DFT results

When MgSb2O6 (P42/mnm) is measured, the density is 5.7 g/cm³ (bystromite, natural mineral) and the formation enthalpy is -1733 kJ/mol (at 298 K, from the Gibbs energy and entropy). At the r2SCAN level, trirutile MgSb$_2$O$_6$ shows an E_above_hull of 0.0 meV atom⁻¹, an energy of cohesion of 4.60 eV per atom, a crystal density of 5.99 g/cm^3 and an energy of formation including the spin-orbit interaction of -1.945 eV per atom.
Experimentally, Ba3GeO5 (tetragonal) has a density of 5.79 g/cm³. According to r2SCAN, Ba3GeO5 (space group R3m) has an E_above_hull of 60 meV atom⁻¹, an energy of cohesion of 5.37 eV per atom and a crystal density of 5.35 g/cm^3.
According to r²SCAN+U, RbCeCoF6 (space group No. 74) has an E_above_hull of 85 meV atom⁻¹ and a crystal density of 4.43 g/cm^3.
At the r²SCAN+rVV10 level, CH$_6$N$_2$ (space group P2$_1$/c, #14) shows an E_above_hull of 218 meV atom⁻¹, an energy of cohesion of 3.59 eV per atom and a crystal density of 1.15 g/cm^3.
At the r²SCAN+rVV10 level, AgAlGeSe$_4$ (space group I-4, #82) shows an E_above_hull of 3 meV atom⁻¹, an energy of cohesion of 3.64 eV per atom and a crystal density of 4.88 g/cm^3.
According to r2SCAN, TlLu(CO$_3$)$_2$ (space group C2/c, #15) has an E_above_hull of 0.0 meV atom⁻¹, an energy of cohesion of 5.93 eV per atom, a crystal density of 5.91 g/cm^3 and an energy of formation including the spin-orbit interaction of -2.037 eV per atom.
According to r2SCAN, AgCd$_2$PuO$_6$ (space group R3, #146) has an E_above_hull of 56 meV atom⁻¹, an energy of cohesion of 4.09 eV per atom, a crystal density of 7.99 g/cm^3 and an energy of formation including the spin-orbit interaction of -1.620 eV per atom.
According to r²SCAN+rVV10, KTl$_2$I$_3$ (space group Immm, #71) has an E_above_hull of 15 meV atom⁻¹, an energy of cohesion of 2.70 eV per atom, a crystal density of 5.41 g/cm^3 and an energy of formation including the spin-orbit interaction of -0.970 eV per atom.
At the r2SCAN level, Ba$_2$CaRe$_2$N$_6$ (space group C2/m, #12) shows an E_above_hull of 0.0 meV atom⁻¹, an energy of cohesion of 5.41 eV per atom, a crystal density of 6.28 g/cm^3 and an energy of formation including the spin-orbit interaction of -0.860 eV per atom.
According to r2SCAN, La3Ga5O12 (space group Ia-3d) has an E_above_hull of 0.0 meV atom⁻¹, an energy of cohesion of 5.75 eV per atom and a crystal density of 6.26 g/cm^3.
At the r²SCAN+rVV10 level, Cs2VTe2S (space group C2/m) shows an E_above_hull of 68 meV atom⁻¹, an energy of cohesion of 3.54 eV per atom, a crystal density of 4.16 g/cm^3 and an energy of formation including the spin-orbit interaction of -1.111 eV per atom.
According to r²SCAN+rVV10, C4H14Cl2N2O (space group C2/c) has an E_above_hull of 106 meV atom⁻¹, an energy of cohesion of 3.88 eV per atom and a crystal density of 1.48 g/cm^3.
According to r2SCAN, CsKPbO3 (space group C2/c) has an E_above_hull of 0.0 meV atom⁻¹, an energy of cohesion of 3.53 eV per atom, a crystal density of 5.71 g/cm^3 and an energy of formation including the spin-orbit interaction of -1.347 eV per atom.
At the r²SCAN+rVV10 level, Tl$_3$LaNp$_2$Te$_6$ (space group C2/m, #12) shows an E_above_hull of 0.0 meV atom⁻¹, an energy of cohesion of 4.13 eV per atom and a crystal density of 7.60 g/cm^3.
According to r2SCAN, CuCd(SeO$_3$)$_2$ (space group P2$_1$/c, #14) has an E_above_hull of 0.0 meV atom⁻¹, an energy of cohesion of 3.67 eV per atom and a crystal density of 4.99 g/cm^3.
When VO2 (P21/c) is measured, the density is 4.65 g/cm³. According to r²SCAN+U, VO2 (space group P4/ncc) has an E_above_hull of 15 meV atom⁻¹ and a crystal density of 4.03 g/cm^3.
At the r²SCAN+U level, Tl2HgNpBr8 (space group P2/m) shows an E_above_hull of 45 meV atom⁻¹ and a crystal density of 5.31 g/cm^3.
According to r²SCAN+rVV10, Zn$_2$AsAt (space group I-42d, #122) has an E_above_hull of 0.0 meV atom⁻¹, a crystal density of 6.19 g/cm^3 and an energy of formation including the spin-orbit interaction of -0.256 eV per atom.
According to r²SCAN+rVV10, KBaI$_3$ (space group Cmcm, #63) has an E_above_hull of 53 meV atom⁻¹, an energy of cohesion of 3.38 eV per atom, a crystal density of 3.98 g/cm^3 and an energy of formation including the spin-orbit interaction of -1.866 eV per atom.
According to r2SCAN, Li$_3$CuTe$_2$ (space group Ibam, #72) has an E_above_hull of 51 meV atom⁻¹, an energy of cohesion of 3.06 eV per atom, a crystal density of 4.52 g/cm^3 and an energy of formation including the spin-orbit interaction of -0.857 eV per atom.
At the r²SCAN+rVV10 level, ScGaI$_4$ (space group C2/m, #12) shows an E_above_hull of 60 meV atom⁻¹, an energy of cohesion of 3.20 eV per atom, a crystal density of 4.64 g/cm^3 and an energy of formation including the spin-orbit interaction of -1.006 eV per atom.
According to r2SCAN, Li$_2$CuBr$_3$ (space group Imm2, #44) has an E_above_hull of 23 meV atom⁻¹, an energy of cohesion of 3.11 eV per atom and a crystal density of 3.64 g/cm^3.
At the r2SCAN level, Ga$_4$B$_6$O$_{15}$ (space group R3, #146) shows an E_above_hull of 29 meV atom⁻¹, an energy of cohesion of 6.00 eV per atom and a crystal density of 3.64 g/cm^3.
At the r2SCAN level, La3DyO6 (space group R-3) (remark: 4f levels left out) shows an E_above_hull of 6 meV atom⁻¹ and a crystal density of 6.41 g/cm^3.
At the r²SCAN+rVV10 level, Sr$_3$GaP$_3$ (space group Cmce, #64) shows an E_above_hull of 0.0 meV atom⁻¹, an energy of cohesion of 3.98 eV per atom and a crystal density of 3.82 g/cm^3.
At the r²SCAN+rVV10 level, Pb3SBr4 (space group P21/m) shows an E_above_hull of 0.0 meV atom⁻¹, an energy of cohesion of 3.25 eV per atom, a crystal density of 6.50 g/cm^3 and an energy of formation including the spin-orbit interaction of -0.865 eV per atom.
According to r²SCAN+rVV10, BaYAgTe$_3$ (space group Cmcm, #63) has an E_above_hull of 0.0 meV atom⁻¹, an energy of cohesion of 4.37 eV per atom, a crystal density of 6.19 g/cm^3 and an energy of formation including the spin-orbit interaction of -1.485 eV per atom.
At the r2SCAN level, Li$_5$InO$_4$ (space group P2/m, #10) shows an E_above_hull of 4 meV atom⁻¹, an energy of cohesion of 4.13 eV per atom and a crystal density of 3.89 g/cm^3.
At the r²SCAN+rVV10 level, CsTaS$_3$ (space group Pnma, #62) shows an E_above_hull of 0.0 meV atom⁻¹, an energy of cohesion of 5.04 eV per atom, a crystal density of 4.73 g/cm^3 and an energy of formation including the spin-orbit interaction of -1.372 eV per atom.
At the r2SCAN level, Ba$_2$AmB$_6$O$_{12}$ (space group R-3, #148) shows an E_above_hull of 29 meV atom⁻¹, an energy of cohesion of 6.54 eV per atom, a crystal density of 4.59 g/cm^3 and an energy of formation including the spin-orbit interaction of -2.836 eV per atom.
At the r2SCAN level, CaB$_2$C$_2$ (space group I4/mcm, #140) shows an E_above_hull of 0.0 meV atom⁻¹, an energy of cohesion of 6.37 eV per atom and a crystal density of 2.70 g/cm^3.
At the r2SCAN level, Na$_3$Tm$_2$ScSe$_6$ (space group C2/m, #12) (remark: 4f levels left out) shows an E_above_hull of 3 meV atom⁻¹ and a crystal density of 5.30 g/cm^3.